{"formula": "NiCo2FeSe8", "sg": "P-1", "case": "double counting: fixed, kelvin: 600", "xc": "PBEsol+DMFT at 600 K with a fixed double counting", "minimum of the magnetic-ion character at the VBM and at the CBM (DMFT, 0 if gapless or if the gap is set by a wide band) [%]": 0.0, "electronic heat capacity coefficient by DMFT [mJ/(mol K²)]": 49}
{"formula": "Ba4 Ca1 O7 Sr2", "sg": "#44", "xc": "a learned potential, harmonic, at constant volume, on a structure that the potential relaxed and DFT didn't", "MLIP harmonic C_V(298 K) [J/(mol K)]": 319}
{"formula": "B2 RuZr", "sg": "Pm-3m", "xc": "DFT (PBEsol)", "mean linear expansion coefficient α at 300 K [10⁻⁶/K]": 6.433, "thermodynamic Grüneisen parameter γ_th at 300 K": 1.649, "C_p at 300 K [J/(mol K)]": 47.94, "entropy S at T = 298.15 K [J/(mol K)]": 63.40}
{"formula": "Ir1 Pd3", "sg": "#221", "xc": "PET-OMAD-S (machine-learned potential)", "mean linear expansion coefficient α at 300 K [10⁻⁶/K]": 10.26, "thermodynamic Grüneisen parameter γ_th at 300 K": 2.527, "C_p at 300 K [J/(mol K)]": 97.24, "entropy S at T = 298.15 K [J/(mol K)]": 137.32}
{"formula": "AlGa3P4", "sg": "P-43m", "xc": "DFT (PBEsol)", "mean linear expansion coefficient α at 300 K [10⁻⁶/K]": 4.413, "thermodynamic Grüneisen parameter γ_th at 300 K": 0.641, "C_p at 300 K [J/(mol K)]": 172.56, "entropy S at T = 298.15 K [J/(mol K)]": 200.00}
{"formula": "Cr1 H3 Ti1", "sg": "#129", "case": "element: H", "xc": "a learned potential, harmonic, on a structure that the potential relaxed and DFT didn't", "upper-to-lower edge frequency ratio of the lowest phonon band gap (machine-learning potential, 1 if no gap)": 3.25, "zero-point vibrational energy (ZPVE) from a machine-learning interatomic potential [meV per atom]": 162.4, "vibrational entropy at 298 K from a machine-learning potential [J/(mol K)]": 51.5, "average vibrational frequency of H from a machine-learning potential [cm-1]": 1297, "rms displacement of H along one axis at 298 K from a machine-learned potential [Å]": 0.124}
{"formula": "Mg1 O4 Zn3", "sg": "#8", "xc": "DFT (PBEsol)", "mean linear expansion coefficient α at 300 K [10⁻⁶/K]": 3.587, "thermodynamic Grüneisen parameter γ_th at 300 K": 0.544, "C_p at 300 K [J/(mol K)]": 157.60, "entropy S at T = 298.15 K [J/(mol K)]": 166.48}
{"formula": "ScAuGe", "sg": "P-6m2", "case": "element: Au", "xc": "PBEsol, harmonic", "PBEsol first phonon gap edge ratio (upper/lower, 1 if gapless)": 1, "phonon zero-point energy (ZPE) with the PBEsol functional [meV per atom]": 28.2, "PBEsol vibrational entropy S_vib at 298 K [J/(mol K)]": 108.6, "phonon band centre of the Au sublattice (DFT-PBEsol) [cm-1]": 96, "PBEsol ⟨F⟩ of Au [N/m]": 132, "single-axis r.m.s. vibration amplitude of gold at 0 K calculated with the PBEsol functional [Å]": 0.0327}
{"formula": "rhombohedral LaNiO3", "xc": "r2SCAN, harmonic, at constant volume", "harmonic heat capacity at 298 K by r2SCAN [J/(mol K)]": 103.0}
{"formula": "B1 RbCl", "case": "pressure: 2 GPa", "xc": "DFT (PBEsol)", "C_p at 300 K [J/(mol K)]": 49.96, "entropy S at T = 298.15 K [J/(mol K)]": 88.48, "experiment": "RbCl (Fm-3m) at ambient pressure: heat capacity = 52.41 J/(mol K) (298 K), standard entropy = 95.9 J/(mol K) (298.15 K, evaluated compilation)"}
{"formula": "Ir1 O2", "sg": "#136", "xc": "DFT (PBEsol)", "frequency of the lowest Γ-point optical mode (negative values denote imaginary frequencies) [cm-1]": 172.1, "mean linear expansion coefficient α at 300 K [10⁻⁶/K]": 2.706, "thermodynamic Grüneisen parameter γ_th at 300 K": 0.867, "C_p at 300 K [J/(mol K)]": 52.68, "entropy S at T = 298.15 K [J/(mol K)]": 49.53, "experiment": "linear thermal expansion coefficient = 1.7 10⁻⁶/K (along c, 300 K), heat capacity = 57.32 J/(mol K) (298 K), standard entropy = 51 J/(mol K) (tetragonal, 298 K)"}
{"formula": "Cd1 K2 P2 Rb2", "sg": "#166", "xc": "r2SCAN+rVV10, harmonic", "phonon entropy at 298 K calculated with r2SCAN [J/(mol K)]": 318.5, "lowest r2SCAN vibrational frequency among modes that double the unit cell (negative for an imaginary mode) [cm-1]": 26, "maximum Γ-point phonon frequency ω_max (r²SCAN, no non-analytic term correction) [cm-1]": 346, "mode-averaged phonon frequency ω_avg from the r2SCAN meta-GGA [cm-1]": 114, "ZPVE (r²SCAN) [meV per atom]": 21.3, "high-to-low edge ratio of the lowest-lying vibrational band gap at the r2SCAN level (1 if no gap opens)": 1.72}
{"formula": "anti-CdI2-type Ag2F", "xc": "PET-OMAD-S (machine-learned potential)", "entropy S at T = 298.15 K [J/(mol K)]": 116.91}
{"formula": "rock-salt LiBr", "xc": "DFT (PBEsol)", "mean linear expansion coefficient α at 300 K [10⁻⁶/K]": 43.64, "thermodynamic Grüneisen parameter γ_th at 300 K": 1.925, "C_p at 300 K [J/(mol K)]": 50.66, "entropy S at T = 298.15 K [J/(mol K)]": 72.04, "experiment": "linear thermal expansion coefficient = 48.9 10⁻⁶/K (295 K, compiled room-temperature measurements), Grüneisen parameter = 1.7 (298.15 K, thermodynamic), heat capacity = 48.94 J/(mol K) (298.15 K), standard entropy = 74.1 J/(mol K) (cubic, 298 K)"}
{"formula": "KBBF (KBe2(BO3)F2)", "xc": "PBEsol, harmonic, at constant volume", "constant-volume heat capacity at 298 K (PBEsol, harmonic approximation) [J/(mol K)]": 141.3}
{"formula": "Rb1 S2 Sc1", "sg": "#166", "xc": "DFT (PBEsol)", "entropy S at T = 298.15 K [J/(mol K)]": 127.20}